According to r²SCAN+rVV10, P63/mmc Ti(0001) on C2/m MnPS3(001) has a minimum atom–atom distance between film and substrate of 2.34 Å. At the PET-OMat-S (machine-learned potential) level, NbNi2 (Immm) (remark: without LO-TO splitting) shows a highest optical phonon frequency at Γ of 228 cm-1. According to PBE+D3, L21 Ni2ZrAl has a heat of formation of -0.63 eV per atom. At the r²SCAN+U level, Al2CrO5 (Cmcm) shows an energy separation to the next valence band of the same spin of 0.17 eV. According to HSE06 hybrid DFT, NpO(SO4) (C2/c) has a calculated Eg of 2.90 eV. At the r²SCAN+U level, CuCr2O4 (I41/amd) shows a site magnetic moment (max.) of 2.42 Bohr magnetons, a saturation magnetic polarisation Js of 0.82 T and an E(lowest non-FM order) − E(FM) of -90 meV per magnetic atom. When it is measured, the ordered moment is 2.61 μB (for Cr, the total of its ferrimagnetic and antiferromagnetic components, at 2 K, by neutron diffraction, on a powder) and the saturation moment per atom is 0.071 μB (tetragonally distorted normal spinel, approximate value). According to r2SCAN meta-GGA, MnP-type PtGe has a minimum optical phonon frequency ω_min at the Γ point (imaginary modes negative) of 38.24 cm-1. According to optB86b-vdW, Ag2Cu (P4/mmm) (remark: doubtful: it includes the strain energy of another functional's geometry) has a heat of formation of 0.06 eV per atom. At the r2SCAN meta-GGA level, WPd6Ga (P4/mmm) shows a plasma frequency of 3.17 eV, a Fermi-surface rms average of vF of 3.36 ×10⁵ m/s, a resistivity–mean free path product (ρλ) of 18.7 ×10⁻¹⁶ Ω m², a plasma frequency along the direction where it is lowest of 2.55 eV, a largest principal plasma frequency of 3.44 eV and an electrical resistivity times electron mean free path (ρ·λ) for transport along the best axis of 15.5 ×10⁻¹⁶ Ω m². According to r2SCAN meta-GGA, La2GaAlO6 (C2/m) (T = 300 K) has a grain-interior phonon thermal conductivity parallel to a at 100 nm grain size of 3.7 W/mK, a b-axis lattice thermal conductivity of a single 100 nm grain of 4.6 W/mK and a single-grain lattice thermal conductivity κl (c axis, 100 nm grain) of 4.4 W/mK. According to r²SCAN + spin-orbit coupling, p-type carriers in α-alane (AlH3) has a 300 K Seebeck coefficient when doped to 1e+18 carriers per cubic centimeter of 817 uV/K, a 300 K Seebeck coefficient when doped to 1e+19 carriers per cubic centimeter of 619 uV/K, a 300 K Seebeck coefficient when doped to 1e+20 carriers per cubic centimeter of 421 uV/K and a 300 K Seebeck coefficient when doped to 1e+21 carriers per cubic centimeter of 222 uV/K. According to r2SCAN meta-GGA, the point defect Ir_{Pt} in MnFe5PtPd (Amm2) (1 out of 4) has a substitution energy E_sub of 0.20 eV. According to r2SCAN meta-GGA, HfZrP (Pnma) has a total DOS at the Fermi energy calculated with SOC of 0.60 per eV per atom and a cohesive energy Ec including the spin-orbit interaction of 6.14 eV per atom. According to r2SCAN meta-GGA, Sc5ZrIn4 (P4/mmm) has a g(EF) of 0.62 per eV per atom. At the DFT (PBEsol) level, B11 ZrAg (P4/nmm) shows a bulk resistivity at room temperature of 14.5 μΩ cm. At the r²SCAN+U level, Co(VO)2(PO4)2 (P21/c) shows an abs(CQ) for V of 9.01 MHz, a highest pure quadrupole resonance frequency of vanadium of 1.93 MHz, a P-site Vzz of -1.50 ×10²¹ V/m² and an EFG asymmetry parameter η at the P site of 0.94. At the r²SCAN with HSE06 band edges level, the point defect Ni_{i} in MgO (Fm-3m) (optimal growth conditions for forming the defect) (remark: further charges may be stable) shows a formation energy (EF = Eg/2) of 7.33 eV. According to r²SCAN with HSE06 band edges, the point defect V_{Cu} in SrCuSbOSe2 (P2_1/m) (optimal growth conditions for forming the defect) has a formation energy (EF = Eg/2) of -0.19 eV. At the r2SCAN meta-GGA level, SrSc8As4Se6 (P2/m) shows a net magnetization of 0.00 μB/atom. At the r2SCAN meta-GGA level, Ca5Mg4Rh4(100) (I4/m) (outermost layer Ca, subsurface Rh and, on the other side, outermost layer Rh, subsurface Mg) shows a surface energy averaged over both terminations of 0.92 J m-2 and an isotropic part of the mean tensile surface stress of 0.6 N/m. According to HSE06 + spin-orbit coupling, InP/In0.6875Al0.3125As on InP(001) has a barrier height for electrons going from the first layer to the second layer of -0.039 eV, a barrier height for holes going from the first layer to the second layer of -0.342 eV, a calculated Eg(first layer) of 1.384 eV and a calculated Eg(second layer) of 1.003 eV. At the r²SCAN with the coupling to phonons level, Sc2InS (R-3m) shows a Sommerfeld constant from r2SCAN with any spin-orbit coupling correction included of 6.08 mJ/(mol K²). According to r2SCAN meta-GGA, LaAgMo2O8 (P-3m1) has an effective mass of electrons of 4.50 m_e. At the r2SCAN meta-GGA level, PrNi5 (P6/mmm) shows a modulus of rigidity of 68.1 GPa, a Young's modulus E of 178 GPa, a ν of 0.31, a mass per unit volume of 8.68 g/cm3, a K of 152 GPa and a universal anisotropy index A^U of 0.16. In the lab, it shows a density of 8.55 g/cm³ (CaCu5 type, X-ray density from lattice constants). At the r²SCAN+rVV10 level, amorphous Al52Hf32Si16 oxynitride with 10% N (remark: a learned potential made the glass) shows a dens. of 5.47 g/cm3. According to r2SCAN meta-GGA, K2ZnPt2O6 (C2/m) has a splitting of the top two valence bands of 0.00 eV. According to r2SCAN meta-GGA, KReF6 (R-3m) has a saturation magnetic polarisation Js of 0.19 T. According to r²SCAN+rVV10, CsGaNpBr6 (P312) has a saturation magnetic polarisation Js of 0.095 T. According to r²SCAN shifted to the HSE06 gap, LaB2O4Br (P-1) has a refractive index at 35° from [001] at a wavelength of 589 nm of 1.81, a principal refractive index at 589 nm (52° from a) of 1.83 and a principal refractive index at 589 nm (39° from a) of 1.84. According to r2SCAN meta-GGA, La2PdPt3Ga2 (P3m1) has a Pd-site Vzz of 6.49 ×10²¹ V/m², an EFG asymmetry parameter η at the Pd site of 0.00, an abs(CQ) for Pd of 104 MHz and a highest pure quadrupole resonance frequency of palladium of 31.1 MHz. According to DFT (PBEsol), Hf2MoAg (P4/mmm) has a bulk modulus B0 of 142 GPa. At the r2SCAN meta-GGA level, Ca2Rh4ZnSb3 (P-4m2) shows a Ca-site Vzz of 0.88 ×10²¹ V/m², an EFG asymmetry parameter η at the Ca site of 0.06, an abs(CQ) for Ca of 0.867 MHz, a highest pure quadrupole resonance frequency of calcium of 0.186 MHz, a Zn-site Vzz of 1.09 ×10²¹ V/m² and an EFG asymmetry parameter η at the Zn site of 0.00.